DFT results

Formula	Symmetry	System	Theory	Remark	Computed energy gap [eV]	measured
monoclinic NaO8S2Tm (010) surface	P2_1/m	10.3 Å thick layer	HISS	-	5.61	-
monoclinic Ba2MgN3Sm	P2_1	-	r²SCAN+rVV10	4f levels left out	1.94	-
tetragonal Ba2F2Te	I4/mmm	-	HSE06	-	3.20	-
trigonal AlB2N2P	P3m1	-	HSE06	-	1.70	-
Cs2WO3S	P-3	-	HSE06	-	4.40	-
CsDyMo2O8	P2/c	-	HSE06	4f levels left out	5.01	-
triclinic Hf15O32Si	P1	-	HSE06	-	5.86	-
FeCo3	P63/mmc	-	AM05	-	0.00	-
monoclinic C15H7N3S2	P2_1/m	-	HSE06	-	2.44	-
tetragonal Ni2B (dinickel boride)	I4/mcm	under 3 GPa pressure	r2SCAN	-	0.00	Ni2B (I4/mcm) at ambient pressure: band gap = 0 eV (metallic, no gap)
tetragonal O6Pt2V	P4_2/mnm	-	r²SCAN+U	-	0.82	-
orthorhombic Al2AuCaZn	Imm2	-	r2SCAN	-	0.00	-
monoclinic AgSe3Te	C2/m	-	HSE06	-	0.14	-
trigonal BaFeO6S	P312	-	M08-SO	-	5.80	-
cubic Cs2F6TlY	Fm-3m	-	HSE06	-	6.00	-
monoclinic Mg(BF4)2 (magnesium tetrafluoroborate)	C2/m	-	HSE06	-	10.78	-
orthorhombic AsSmTe	Pnma	-	r²SCAN+rVV10	4f levels left out	0.27	-
triclinic Sb2Se5Sn	P1	-	r²SCAN+rVV10	-	1.53	-
α-cristobalite SiO2	P41212	-	DD-RSH-CAM	-	10.73	SiO2 (amorphous, fused silica): band gap = 9.0 eV (298 K)
CuAlCOCl4	P-1	-	HSE06	-	5.50	-
orthorhombic B2MgRu	Pnma	-	r2SCAN	-	0.00	-
tetragonal BaGe2NiRu	I-4m2	-	LDA	-	0.00	-
orthorhombic gadolinium aluminate	-	-	vdW-DF3-opt2	-	3.32	optical gap = 7.08 eV (host exciton energy)
Sr3AsClBr2	P4/mmm	+1% biaxial strain in the (001) plane	HSE06	-	2.35	-